DFT results

[LDA] Ru2GeHf in P4/mmm: theoretical energy band gap = 0.00 eV
[GGA-PBE] B1 cesium fluoride: theoretical energy band gap = 5.30 eV; vs measured: band gap = 9.9 eV (rocksalt)
[HSE06@PBE] SnZrBa2O6 in P4/mmm, (001) biaxial strain, ε = -0.5%: theoretical energy band gap = 4.01 eV; vs measured: unstrained BaZr0.5Sn0.5O3 (alloy, Pm-3m): band gap = 4.2 eV (UV-vis diffuse reflectance at room temperature)
[LDA] NiAsSe in P2_13: theoretical energy band gap = 0.00 eV
[GGA-PBEsol] gold(I) sulfide in Pn-3m, at a pressure of 4 GPa: theoretical energy band gap = 1.74 eV
[GGA-PBEsol] Hf5Nb3C8 in P4/mmm, +1.5% biaxial strain in the (100) plane, other dimensions held: theoretical energy band gap = 0.00 eV
[HSE06] BiAgOS in P4/nmm: theoretical energy band gap = 1.37 eV; vs measured: band gap = 1.5 eV (tetragonal ZrSiCuAs type, powder, diffuse reflectance UV-Vis)
[HSE06] Pb2CO3F2 in Cm: theoretical energy band gap = 4.77 eV
[r²SCAN+rVV10] K3BP2 in C2/c: theoretical energy band gap = 1.98 eV
[PBE0] HfZnLi2O4 in I-4m2: theoretical energy band gap = 5.28 eV
[GGA-PBE] V2Co3IrGa2 in P-4m2: theoretical energy band gap = 0.00 eV
[r²SCAN+U] CrCsF4 in P4/mmm: theoretical energy band gap = 3.06 eV
[r²SCAN] BePd6Sc in P4/mmm: theoretical energy band gap = 0.00 eV
[GGA-PBEsol] PtRhRu2 in P3m1, -3.6% strain applied along the [1-100] axis: theoretical energy band gap = 0.00 eV
[r²SCAN+U] lanthanum cobaltite in Cm: theoretical energy band gap = 1.54 eV; vs measured: LaCoO3 (R-3c): band gap = 0.3 eV (at an unstated temperature, by optical conductivity)
[r²SCAN] rocksalt potassium bromide in Fm-3m: theoretical energy band gap = 5.07 eV; vs measured: band gap = 7.4 eV
[HSE06] Li3PO4 in I-42m: theoretical energy band gap = 8.00 eV; vs measured: Li3PO4 (γ, Pnma): band gap = 8.0 eV (single crystal)
[HSE06] ZnBaOTe in Cmcm: theoretical energy band gap = 2.47 eV
[HSE06@PBE] magnesium aluminate spinel in Fd-3m, -1% strain applied along the [001] axis: theoretical energy band gap = 7.09 eV
[GGA-PBEsol] Cd4SeS3 in P-43m: theoretical energy band gap = 0.84 eV
[HSE06@PBE] 3R-silver indium oxide, (0001) biaxial strain, ε = +4.5%: theoretical energy band gap = 1.46 eV; vs measured: unstrained AgInO2 (α, delafossite, R-3m): band gap = 1.9 eV
[GGA-PBE] Mn5Co4Pt in P4/mmm: theoretical energy band gap = 0.00 eV
[HSE06] Ag7RbS4 in P4/n: theoretical energy band gap = 1.23 eV
[HSE06] UBiO4 in R-3m: theoretical energy band gap = 2.24 eV